Calculated properties

## BaFe2SeS3 (Cm)
DFT-r2SCAN results
calculated density: 4.22 g cm⁻³
E_hull (compound itself excluded from the hull): 8 meV per atom
cohesive energy: 4.38 eV atom⁻¹

## Mg2Ta2Ir3Pt (P4_2/mcm)
DFT-PBE results
calculated density: 15.49 g cm⁻³
E_hull (compound itself excluded from the hull): 54 meV per atom
cohesive energy: 6.45 eV atom⁻¹
N(EF): 0.33 per eV per atom

## Bi2Ge2Te5 (P3m1)
DFT-r2SCAN results
calculated density: 6.84 g cm⁻³
cohesive energy: 2.77 eV atom⁻¹
experimental value: Bi2Ge2Te5 (trigonal, P-3m1): density = 7.28 g/cm³ (87 K, calculated from lattice parameters)

## Tl2Fe2Cr2O11 (R3m)
r²SCAN+U results
calculated density: 5.57 g cm⁻³
E_hull (compound itself excluded from the hull): 149 meV per atom

## GeAsTe2I (P3m1)
r²SCAN+rVV10 results
calculated density: 5.86 g cm⁻³
E_hull (compound itself excluded from the hull): 29 meV per atom
cohesive energy: 2.80 eV atom⁻¹

## V2WRe2 (I4mm), nonmagnetic calculation
DFT-r2SCAN results
calculated density: 15.34 g cm⁻³
cohesive energy: 6.80 eV atom⁻¹
N(EF): 0.51 per eV per atom

## GeNb2O7 (C2/c)
DFT-r2SCAN results
calculated density: 5.56 g cm⁻³
E_hull (compound itself excluded from the hull): 48 meV per atom
cohesive energy: 6.18 eV atom⁻¹

## Ba2PdSiC6 (P-6m2)
DFT-r2SCAN results
calculated density: 4.92 g cm⁻³
E_hull (compound itself excluded from the hull): 9 meV per atom
cohesive energy: 6.18 eV atom⁻¹
N(EF): 0.31 per eV per atom

## V2CH (Pbcn)
DFT-r2SCAN results
calculated density: 5.77 g cm⁻³
cohesive energy: 5.33 eV atom⁻¹
N(EF): 0.47 per eV per atom

## K2ReI6 (P21/c)
r²SCAN+rVV10 results
calculated density: 4.95 g cm⁻³
E_hull (compound itself excluded from the hull): -7 meV per atom
cohesive energy: 2.86 eV atom⁻¹

## LiZr3I6 (P-1)
r²SCAN+D3 results
calculated density: 5.46 g cm⁻³
E_hull (compound itself excluded from the hull): 48 meV per atom

## GaAl2B3 (P-3m1)
DFT-r2SCAN results
calculated density: 4.04 g cm⁻³
E_hull (compound itself excluded from the hull): 61 meV per atom
cohesive energy: 4.75 eV atom⁻¹
N(EF): 0.21 per eV per atom

## cubic Laves phase SrPd2
DFT-r2SCAN results
calculated density: 8.231 g cm⁻³
average nearest-neighbor distance ⟨dNN⟩: 2.937 angstrom
a-axis length: 7.856 angstrom
average distance from the Pd site to its 6 nearest neighbors: 2.778 angstrom
experimental value: density = 8.474 g/cm³ (Cu2Mg type (C15)), a = 7.826 Å (powder)

## Hf3As2S4 (P-3m1)
r²SCAN+rVV10 results
calculated density: 6.62 g cm⁻³
E_hull (compound itself excluded from the hull): 146 meV per atom
cohesive energy: 5.65 eV atom⁻¹
N(EF): 0.14 per eV per atom

## Be2PtSe3 (P-4m2)
DFT-r2SCAN results
calculated density: 6.67 g cm⁻³
E_hull (compound itself excluded from the hull): 26 meV per atom
cohesive energy: 4.22 eV atom⁻¹

## LiOs2Si (Fm-3m)
DFT-r2SCAN results
calculated density: 14.27 g cm⁻³
cohesive energy: 5.70 eV atom⁻¹
N(EF): 0.74 per eV per atom